DFT results

- α-strontium (Sr): PET-OMAD-S (machine-learned potential) mean linear thermal expansion coefficient at 300 K 23.69 10⁻⁶/K, mean Grüneisen parameter at 300 K 1.049, heat capacity at constant pressure at 300 K 25.25 J/(mol K), entropy at 298.15 K 53.64 J/(mol K) [measured: linear thermal expansion coefficient = 23 10⁻⁶/K, Grüneisen parameter = 1.1 (298 K, approximate), heat capacity = 25.1 J/(mol K) (fcc), standard entropy = 54.4 J/(mol K) (298 K)]
- Cu in Fm-3m: DFT-PBEsol mean linear thermal expansion coefficient at 300 K 14.08 10⁻⁶/K, mean Grüneisen parameter at 300 K 2.010, heat capacity at constant pressure at 300 K 24.25 J/(mol K), entropy at 298.15 K 31.43 J/(mol K) [measured: linear thermal expansion coefficient = 17 10⁻⁶/K (mean value), Grüneisen parameter = 1.96 (fcc, 298 K, from expansion, compressibility and heat capacity), heat capacity = 24.5 J/(mol K) (300 K), standard entropy = 33.15 J/(mol K) (native copper, 298 K)]
- perovskite potassium magnesium fluoride (KMgF3) in Pm-3m: PET-OMAD-S (machine-learned potential) mean linear thermal expansion coefficient at 300 K 18.64 10⁻⁶/K, mean Grüneisen parameter at 300 K 1.431, heat capacity at constant pressure at 300 K 110.80 J/(mol K), entropy at 298.15 K 125.25 J/(mol K) [measured: Grüneisen parameter = 1.83 (thermodynamic, from αK_T/ρC_V)]
- chalcopyrite magnesium germanium arsenide (MgGeAs2): DFT-r2SCAN mean linear thermal expansion coefficient at 300 K 4.982 10⁻⁶/K, mean Grüneisen parameter at 300 K 0.577, heat capacity at constant pressure at 300 K 92.16 J/(mol K), entropy at 298.15 K 127.64 J/(mol K)
- cubic FeRu3Si4 in Im-3m: DFT-r2SCAN mean linear thermal expansion coefficient at 300 K 8.405 10⁻⁶/K, mean Grüneisen parameter at 300 K 2.271, heat capacity at constant pressure at 300 K 178.00 J/(mol K), entropy at 298.15 K 182.08 J/(mol K)
- Sr3MgO in Pm-3m: DFT-PBEsol (remark: doubtful) mean linear thermal expansion coefficient at 300 K 23.56 10⁻⁶/K, mean Grüneisen parameter at 300 K 1.721, heat capacity at constant pressure at 300 K 127.05 J/(mol K)
- LuGaB2O6 in R-3: DFT-r2SCAN mean linear thermal expansion coefficient at 300 K 4.483 10⁻⁶/K, mean Grüneisen parameter at 300 K 0.915, heat capacity at constant pressure at 300 K 157.4 J/(mol K), entropy at 298.15 K 148.5 J/(mol K)
- TaAs in I41md: PET-OMAD-S (machine-learned potential) mean linear thermal expansion coefficient at 300 K 6.609 10⁻⁶/K, mean Grüneisen parameter at 300 K 1.556, heat capacity at constant pressure at 300 K 46.86 J/(mol K), entropy at 298.15 K 61.94 J/(mol K)
- cubic MgNi3Sc4 in Im-3m: DFT-PBEsol mean linear thermal expansion coefficient at 300 K 15.76 10⁻⁶/K, mean Grüneisen parameter at 300 K 1.886, heat capacity at constant pressure at 300 K 196.00 J/(mol K), entropy at 298.15 K 274.80 J/(mol K)
- CaCl2-type platinum dioxide (PtO2): DFT-PBEsol mean linear thermal expansion coefficient at 300 K 4.908 10⁻⁶/K, mean Grüneisen parameter at 300 K 1.224, heat capacity at constant pressure at 300 K 52.95 J/(mol K), entropy at 298.15 K 47.58 J/(mol K)
- cubic CaMg3Te4 in Pm-3m: DFT-r2SCAN mean linear thermal expansion coefficient at 300 K 22.25 10⁻⁶/K, mean Grüneisen parameter at 300 K 2.189, heat capacity at constant pressure at 300 K 201.36 J/(mol K), entropy at 298.15 K 331.44 J/(mol K)
- scheelite-type barium tungstate (BaWO4): DFT-PBEsol mean linear thermal expansion coefficient at 300 K 12.03 10⁻⁶/K, mean Grüneisen parameter at 300 K 1.146, heat capacity at constant pressure at 300 K 118.20 J/(mol K), entropy at 298.15 K 156.06 J/(mol K) [measured: linear thermal expansion coefficient = 10.95 10⁻⁶/K (single crystal, in the basal plane, 303.15 to 1423.15 K, dilatometry), heat capacity = 133.8 J/(mol K) (298 K), standard entropy = 154.1 J/(mol K) (298 K)]
- Ti2IrRhSb2 in P-4m2: DFT-PBEsol mean linear thermal expansion coefficient at 300 K 6.771 10⁻⁶/K, mean Grüneisen parameter at 300 K 1.635, heat capacity at constant pressure at 300 K 140.70 J/(mol K), entropy at 298.15 K 184.38 J/(mol K)
- rocksalt scandium monosulfide (ScS) in Fm-3m: PET-OMAD-S (machine-learned potential) mean linear thermal expansion coefficient at 300 K 10.52 10⁻⁶/K, mean Grüneisen parameter at 300 K 1.532, heat capacity at constant pressure at 300 K 45.00 J/(mol K), entropy at 298.15 K 49.54 J/(mol K)
- tetragonal ordered Hf0.75Zr0.25H2 in I4/mmm: DFT-r2SCAN mean linear thermal expansion coefficient at 300 K 5.591 10⁻⁶/K, mean Grüneisen parameter at 300 K 1.351, heat capacity at constant pressure at 300 K 29.745 J/(mol K), entropy at 298.15 K 38.91 J/(mol K)
- rhombohedral V2MoN3 in R32: DFT-PBEsol mean linear thermal expansion coefficient at 300 K 4.689 10⁻⁶/K, mean Grüneisen parameter at 300 K 1.591, heat capacity at constant pressure at 300 K 104.88 J/(mol K), entropy at 298.15 K 73.26 J/(mol K)
- rhombohedral ZrAl2B6 in R-3m: DFT-PBEsol mean linear thermal expansion coefficient at 300 K 9.339 10⁻⁶/K, mean Grüneisen parameter at 300 K 1.836, heat capacity at constant pressure at 300 K 151.20 J/(mol K), entropy at 298.15 K 124.38 J/(mol K)
- tetragonal ordered Mg0.5Cd0.5GeP2 in I-4: PET-OMAD-S (machine-learned potential) mean linear thermal expansion coefficient at 300 K 4.576 10⁻⁶/K, mean Grüneisen parameter at 300 K 0.573, heat capacity at constant pressure at 300 K 88.52 J/(mol K), entropy at 298.15 K 114.40 J/(mol K)
- cubic ordered Si0.75Ge0.25C in P-43m: DFT-PBEsol mean linear thermal expansion coefficient at 300 K 2.599 10⁻⁶/K, mean Grüneisen parameter at 300 K 0.746, heat capacity at constant pressure at 300 K 28.76 J/(mol K), entropy at 298.15 K 19.932 J/(mol K)
- antifluorite sodium selenide (Na2Se) in Fm-3m: DFT-PBEsol mean linear thermal expansion coefficient at 300 K 26.59 10⁻⁶/K, mean Grüneisen parameter at 300 K 1.317, heat capacity at constant pressure at 300 K 74.13 J/(mol K), entropy at 298.15 K 111.42 J/(mol K)
- cubic BaTaO3 in Pm-3m: DFT-r2SCAN mean linear thermal expansion coefficient at 300 K 6.302 10⁻⁶/K, mean Grüneisen parameter at 300 K 1.498, heat capacity at constant pressure at 300 K 103.30 J/(mol K), entropy at 298.15 K 114.10 J/(mol K)
- akimotoite (magnesium metasilicate) (MgSiO3): DFT-r2SCAN mean linear thermal expansion coefficient at 300 K 6.089 10⁻⁶/K, thermal expansion coefficient across the c axis at 300 K 5.278 10⁻⁶/K, thermal expansion coefficient along the c axis at 300 K 7.711 10⁻⁶/K, mean Grüneisen parameter at 300 K 1.315, heat capacity at constant pressure at 300 K 78.50 J/(mol K), entropy at 298.15 K 51.95 J/(mol K) [measured: linear thermal expansion coefficient = 8.13 10⁻⁶/K (298 to 876 K, X-ray cell volumes), linear thermal expansion coefficient = 10 10⁻⁶/K (ilmenite, along c, 298 to 876 K), heat capacity = 78 J/(mol K) (ilmenite, 300 K), standard entropy = 53.7 J/(mol K) (298.15 K, thermal relaxation calorimetry); MgSiO3 (enstatite, Pbca): Grüneisen parameter = 1.23 (300 K)]
- orthorhombic ordered Ge0.5Si0.5O2 in C222_1: PET-OMAD-S (machine-learned potential) mean linear thermal expansion coefficient at 300 K 14.53 10⁻⁶/K, mean Grüneisen parameter at 300 K 0.381, heat capacity at constant pressure at 300 K 49.71 J/(mol K), entropy at 298.15 K 53.28 J/(mol K)
- cubic RuPt3 in Pm-3m: DFT-r2SCAN mean linear thermal expansion coefficient at 300 K 8.577 10⁻⁶/K, mean Grüneisen parameter at 300 K 2.658, heat capacity at constant pressure at 300 K 102.24 J/(mol K), entropy at 298.15 K 153.76 J/(mol K)
- half-Heusler MgCuSb in F-43m: PET-OMAD-S (machine-learned potential) mean linear thermal expansion coefficient at 300 K 17.54 10⁻⁶/K, mean Grüneisen parameter at 300 K 1.782, heat capacity at constant pressure at 300 K 72.96 J/(mol K), entropy at 298.15 K 103.44 J/(mol K)
- cubic Sc4Pt4BiSb3 in P-43m: DFT-PBEsol mean linear thermal expansion coefficient at 300 K 8.813 10⁻⁶/K, mean Grüneisen parameter at 300 K 1.745, heat capacity at constant pressure at 300 K 287.9 J/(mol K), entropy at 298.15 K 424.1 J/(mol K)
- rocksalt lanthanum phosphide (LaP): DFT-r2SCAN mean linear thermal expansion coefficient at 300 K 9.298 10⁻⁶/K, mean Grüneisen parameter at 300 K 1.520, heat capacity at constant pressure at 300 K 47.66 J/(mol K), entropy at 298.15 K 67.30 J/(mol K) [measured: heat capacity = 44.36 J/(mol K) (single crystal, 300 K, relaxation calorimetry)]
- tetragonal Ag2HgSiTe4 in I-42m: DFT-PBEsol mean linear thermal expansion coefficient at 300 K 5.431 10⁻⁶/K, mean Grüneisen parameter at 300 K 0.608, heat capacity at constant pressure at 300 K 192.08 J/(mol K), entropy at 298.15 K 368.88 J/(mol K)
- α-cristobalite germanium dioxide (GeO2) in P4_12_12: PET-OMAD-S (machine-learned potential) mean linear thermal expansion coefficient at 300 K 9.396 10⁻⁶/K, mean Grüneisen parameter at 300 K 0.268, heat capacity at constant pressure at 300 K 53.64 J/(mol K), entropy at 298.15 K 60.69 J/(mol K) [measured: GeO2 (amorphous): linear thermal expansion coefficient = 6.3 10⁻⁶/K; GeO2 (phase not stated): heat capacity = 12.45 cal/(mol K) (298 K), standard entropy = 55.3 J/(mol K) (298 K); GeO2 (rutile, P42/mnm): Grüneisen parameter = 1.166 (293 K, thermal, from Hill average bulk modulus, ultrasonic pulse)]
- cubic Sr2H3F in Pn-3m: DFT-r2SCAN mean linear thermal expansion coefficient at 300 K 14.57 10⁻⁶/K, mean Grüneisen parameter at 300 K 1.267, heat capacity at constant pressure at 300 K 95.94 J/(mol K), entropy at 298.15 K 111.90 J/(mol K)
- orthorhombic MgCrO4 (magnesium chromate) in Cmcm: PET-OMAD-S (machine-learned potential) mean linear thermal expansion coefficient at 300 K 12.76 10⁻⁶/K, mean Grüneisen parameter at 300 K 0.946, heat capacity at constant pressure at 300 K 108.30 J/(mol K), entropy at 298.15 K 105.78 J/(mol K)
- cubic Y3ScP4 in Pm-3m: DFT-r2SCAN mean linear thermal expansion coefficient at 300 K 9.581 10⁻⁶/K, mean Grüneisen parameter at 300 K 1.538, heat capacity at constant pressure at 300 K 183.84 J/(mol K), entropy at 298.15 K 216.96 J/(mol K)